Compound; Symmetry; Case; Method; Remark; Result; experimental value
Fddd TiSi2(010) on P63/mmc GaSe(0001); -; -; r2SCAN+rVV10; this method failed a lab check: work of separation; interface separation energy 0.32 J m⁻²; -
Ti2ZnAl3; Cmmm; -; r²SCAN; metallic, and in good metals electrons carry most of the heat; "electronic heat conductivity λe at 300 K by the Wiedemann–Franz–Lorenz law 50 W/mK; Pugh's ratio B/G 1.36; speed of longitudinal sound waves 7.31 km s⁻¹; shear-wave speed cs 4.45 km s⁻¹; mean sound speed 4.92 km s⁻¹; characteristic Debye temperature Θ 587 K; minimum lattice contribution to the thermal conductivity 1.5 W/mK"; -
GdRh2; Fd-3m; -; PET-OMATPES (a learned potential that was trained on r2SCAN), at its own relaxed structure and not DFT's; -; formation enthalpy -0.74 eV per atom; formation enthalpy = -196 kJ/mol (by direct synthesis calorimetry)
HfSeS; P3m1; -; r2SCAN and r2SCAN+rVV10; -; "electronic dielectric constant 8.64; ionic part of the relative permittivity 19.2; index of refraction 2.94; linear birefringence 0.931; below-gap reflectance 0.242; electronic polarisability 12.2 Å³ per formula unit"; HfSeS (CdI2 type, P-3m1): electronic permittivity = 9.8 (in the basal plane, 298 K, infrared reflectance)
Ba2Cu3AgO4; C2/m; at p = 3 GPa; r2SCANh; -; calculated energy gap 2.71 eV; -
LiBa2Cu3O6; Fmmm; -; r²SCAN; -; "Vzz(Li) -0.08 ×10²¹ V/m²; EFG asymmetry (Li) 0.43; magnitude of e²qQ/h at the Li site 0.077 MHz; position of the highest-frequency peak in the lithium NQR spectrum 0.040 MHz"; -
Hf4SiC2Sb; P-6m2; -; r²SCAN; -; "average Bader charge of Hf 1.70 e; average Bader charge of Si -1.26 e; average Bader charge of C -2.23 e; average Bader charge of Sb -1.07 e"; -
Ca2MgBiN; P4/mmm; -; r2SCAN with spin–orbit coupling; The undoped crystal's own electrons and holes change the coefficient by 10 μV/K or more up to 10²⁰ per cm³ at 300 K, up to 10²⁰ at 600 K and up to 10²⁰ at 900 K, and the second set's often at heavier doping and lower temperature too. Those values hang on the overlap, and on giving electrons and holes the same relaxation time. r2SCAN can close a real gap. HSE06 gives these bands no gap; "intrinsic σ/τ at 300 K 6.1 ×10¹⁸ per Ω m s; intrinsic σ/τ at 600 K 7.9 ×10¹⁸ per Ω m s; intrinsic σ/τ at 900 K 10 ×10¹⁸ per Ω m s"; -